{"compound": "periclase (MgO)", "system": "sheared by +1.12% between the [001] and [110] axes", "method": "DFT (PBEsol)", "bulk modulus [GPa]": 157, "experiment": "unstrained MgO (cubic, Fm-3m): bulk modulus 160 GPa"}
{"compound": "L10 AlTi", "system": "pressurized to 4 GPa", "method": "PET-OMAD-S (machine-learned potential)", "bulk modulus [GPa]": 125, "experiment": "AlTi (γ, P4/mmm) at ambient pressure: bulk modulus 111 GPa"}
{"compound": "CsCl-type CsI", "space_group": "Pm-3m", "method": "DFT-LDA", "bulk modulus [GPa]": 17, "experiment": "bulk modulus 11.9 GPa (CsCl structure, from equation-of-state fit, high-pressure X-ray diffraction)"}
{"compound": "tetragonal rubidium gold tin telluride (RbAuSnTe3)", "space_group": "P4cc, no. 103", "method": "r2SCAN+rVV10", "bulk modulus [GPa]": 17}
{"compound": "cubic Zr3Ta5V16 intermetallic", "space_group": "P-43m, no. 215", "system": "without spin polarization", "method": "r2SCAN meta-GGA", "bulk modulus [GPa]": 178}
{"compound": "orthorhombic titanium copper aluminum boride (Ti4Cu2Al3B10)", "space_group": "Cmmm, no. 65", "system": "without spin polarization", "method": "r2SCAN meta-GGA", "bulk modulus [GPa]": 207}
{"compound": "tetragonal Ga3N2As", "space_group": "I-4m2, no. 119", "method": "DFT (PBEsol)", "bulk modulus [GPa]": 127}
{"compound": "trigonal yttrium aluminum nitride (YAlN2)", "space_group": "P3m1, no. 156", "system": "(0001) plane strained biaxially by +2%", "method": "DFT (PBEsol)", "bulk modulus [GPa]": 130}
{"compound": "rhombohedral B3C2N3", "space_group": "R3m, no. 160", "method": "DFT (PBE)", "bulk modulus [GPa]": 380}
{"compound": "wurtzite GaP", "space_group": "P63mc", "method": "DFT (PBEsol)", "bulk modulus [GPa]": 85, "experiment": "GaP (zincblende, F-43m): bulk modulus 88 GPa"}
{"compound": "orthorhombic CaMgAg intermetallic", "space_group": "Pnma, no. 62", "method": "DFT (PBE)", "bulk modulus [GPa]": 39}
{"compound": "trigonal bismuth telluride (Bi4Te3)", "space_group": "P-3m1, no. 164", "method": "r2SCAN+rVV10", "bulk modulus [GPa]": 27}
{"compound": "monoclinic Al2In4As3Sb3", "space_group": "Cm, no. 8", "method": "PET-OMat-S (machine-learned potential)", "bulk modulus [GPa]": 45}
{"compound": "hexagonal titanium indium germanide (Ti2InGe)", "space_group": "P63/mmc, no. 194", "method": "DFT (PBEsol)", "bulk modulus [GPa]": 95}
{"compound": "Pb4TeSe3", "space_group": "Pm-3m", "method": "DFT-LDA", "bulk modulus [GPa]": 55}
{"compound": "CuAu I", "method": "DFT (PBEsol)", "bulk modulus [GPa]": 171, "experiment": "CuAu (alloy, Fm-3m): bulk modulus 163 GPa ((C11+2C12)/3 from measured elastic constants)"}
{"compound": "TiWMoAl", "space_group": "F-43m", "method": "r2SCAN meta-GGA", "bulk modulus [GPa]": 204}
{"compound": "antiperovskite Sc3BPb", "method": "DFT (PBEsol)", "bulk modulus [GPa]": 85}
{"compound": "trigonal scandium indium gallium nitride (ScInGaN3)", "space_group": "P3m1, no. 156", "system": "(0001) plane strained biaxially by +2.25%", "method": "DFT (PBEsol)", "bulk modulus [GPa]": 174}
{"compound": "cubic Ta3Nb intermetallic", "space_group": "Fm-3m, no. 225", "method": "PET-OMAD-S (machine-learned potential)", "bulk modulus [GPa]": 169}
{"compound": "AgCuAl3", "space_group": "P3m1", "method": "DFT (PBEsol)", "bulk modulus [GPa]": 101}
{"compound": "tetragonal uranium rhodium carbide (U2RhC2)", "space_group": "I4/mmm, no. 139", "method": "r2SCAN meta-GGA", "bulk modulus [GPa]": 165}
{"compound": "beta′-AgZn", "space_group": "Pm-3m", "method": "DFT (PBE)", "bulk modulus [GPa]": 89}
{"compound": "monoclinic samarium copper sulfide (SmCuS2)", "space_group": "P21/c, no. 14", "method": "r2SCAN+rVV10", "bulk modulus [GPa]": 88}